wurtzite-derived MgGeN2, Ga replacing Mg (Ga_Mg), 1 in every 8 substituted | DFT-r2SCAN | calculated widest band gap in the vicinity of the Fermi level 2.955 eV | calculated E_LUMO − E_HOMO 0.000 eV [lab value: MgGeN2 (Pna21): band gap 4.28 eV (film, optical transmittance)]
rhombohedral KRhTe2 (R3m), Mn replacing Rh (Mn_Rh), 1 in every 7 substituted | DFT-HSE06 | calculated widest band gap in the vicinity of the Fermi level 0.777 eV | calculated E_LUMO − E_HOMO 0.131 eV | total spin moment m_s of the cell 4 μB | highest spin magnetic moment among all atomic sites 4.272 μB
orthorhombic K3AuSn4 (Pmmn) | DFT-HSE06 | calculated widest band gap in the vicinity of the Fermi level 0.837 eV | calculated E_LUMO − E_HOMO 0.837 eV
brownmillerite Ca2Al2O5, Ag replacing Ca (Ag_Ca), 1 in every 8 substituted | DD-r2SCANH | calculated widest band gap in the vicinity of the Fermi level 3.449 eV | calculated E_LUMO − E_HOMO 3.135 eV | total spin moment m_s of the cell 1 μB | highest spin magnetic moment among all atomic sites 0.470 μB
trigonal LiTl2GaF6 (P-3m1), neutral antisite Ga on the Tl sublattice (Ga_Tl), 30-atom simulation cell | MN12-SX | calculated widest band gap in the vicinity of the Fermi level 4.951 eV | calculated E_LUMO − E_HOMO 4.951 eV
rhombohedral In5GaAlP7 (R3m) | SCAN0 | calculated widest band gap in the vicinity of the Fermi level 2.327 eV | calculated E_LUMO − E_HOMO 2.327 eV
macedonite (PbTiO3), Ce replacing Ti (Ce_Ti), 25% Ce substitution | B1WC | calculated widest band gap in the vicinity of the Fermi level 2.687 eV | calculated E_LUMO − E_HOMO 2.687 eV
NaLaNiWO6 (P21/m), Ca substituting for Na, 1 in 4 | r2SCAN0 | calculated widest band gap in the vicinity of the Fermi level 3.579 eV | calculated E_LUMO − E_HOMO 1.048 eV | total spin moment m_s of the cell 7 μB | highest spin magnetic moment among all atomic sites 1.790 μB
monoclinic Al8PAs5Sb2 (Cm), neutral antisite As on the Al sublattice (As_Al) (site 8 of 8), 48-atom simulation cell | DFT-HSE06 | calculated widest band gap in the vicinity of the Fermi level 0.650 eV | calculated E_LUMO − E_HOMO 0.650 eV
PbGe2Br6, sheet | HISS | calculated widest band gap in the vicinity of the Fermi level 3.478 eV | calculated E_LUMO − E_HOMO 3.478 eV
Pb3S2Se (C2/c) | optB88-vdW | calculated widest band gap in the vicinity of the Fermi level 0.547 eV | calculated E_LUMO − E_HOMO 0.547 eV
Mo4S2Se3Te3 (P1), Sb substituting for Te (site 2 of 3), 1 in 6 | HSE06+D3(BJ) | calculated widest band gap in the vicinity of the Fermi level 0.551 eV | calculated E_LUMO − E_HOMO 0.000 eV
Hf2TiS2Se4 (P3m1), neutral S-on-Se antisite (site 1 of 4), 36-atom cell | SCAN0 | calculated widest band gap in the vicinity of the Fermi level 1.521 eV | calculated E_LUMO − E_HOMO 1.521 eV
monoclinic KAgCdS2 (P2/c) | DFT-PBEsol | calculated widest band gap in the vicinity of the Fermi level 1.932 eV | calculated E_LUMO − E_HOMO 1.932 eV [lab value: KAgCdS2 (alloy, P-3m1): band gap 1.92 eV (diffuse reflectance)]
tetragonal K2TaNbO6 (I4mm) | DFT-HSE06 | calculated widest band gap in the vicinity of the Fermi level 2.967 eV | calculated E_LUMO − E_HOMO 2.967 eV [lab value: KTa0.5Nb0.5O3 (alloy): band gap 3.6 eV]
trigonal Th2NAsO (P3m1) | DD-RSH-CAM | calculated widest band gap in the vicinity of the Fermi level 1.578 eV | calculated E_LUMO − E_HOMO 1.578 eV
Cs2Mn3Se4 (Ibam), neutral Mn interstitial, 36-atom cell | DFT-HSE06 (remark: not the ground state) | calculated widest band gap in the vicinity of the Fermi level 1.531 eV | calculated E_LUMO − E_HOMO 0.393 eV | total spin moment m_s of the cell 63 μB | highest spin magnetic moment among all atomic sites 4.574 μB
rhombohedral LaScBi2O6 (R3) | DFT-HSE06 | calculated widest band gap in the vicinity of the Fermi level 4.183 eV | calculated E_LUMO − E_HOMO 4.183 eV
hexagonal La2Se2HF (P-6m2), Cd replacing La (Cd_La) (next to 3 H), 1 in every 8 substituted | DFT (LDA) | calculated widest band gap in the vicinity of the Fermi level 1.446 eV | calculated E_LUMO − E_HOMO 0.000 eV
chalcopyrite CdSnP2 (I-42d), Se substituting for Cd, 25% Se | DFT-HSE06 | calculated widest band gap in the vicinity of the Fermi level 0.738 eV | calculated E_LUMO − E_HOMO 0.738 eV [lab value: undoped CdSnP2 (I-42d): band gap 1.17 eV]
triclinic Ba4Zn2Si4SO13 (P1) | DFT-HSE06 | calculated widest band gap in the vicinity of the Fermi level 5.201 eV | calculated E_LUMO − E_HOMO 5.201 eV
monoclinic Be2ZnSe3 (Cc) | HLE17 | calculated widest band gap in the vicinity of the Fermi level 3.854 eV | calculated E_LUMO − E_HOMO 3.854 eV
cubic KAg3ZrSe4 (P-43m), Cd replacing Ag (Cd_Ag), 16.7% Cd substitution | DFT-HSE06 | calculated widest band gap in the vicinity of the Fermi level 1.455 eV | calculated E_LUMO − E_HOMO 0.000 eV
rhombohedral Ga3Al5P4As4 (R3m), neutral Al vacancy (V_Al) (site 3 of 5), 48-atom simulation cell | DFT-HSE06 | calculated widest band gap in the vicinity of the Fermi level 1.097 eV | calculated E_LUMO − E_HOMO 0.000 eV | total spin moment m_s of the cell 3 μB | highest spin magnetic moment among all atomic sites 0.409 μB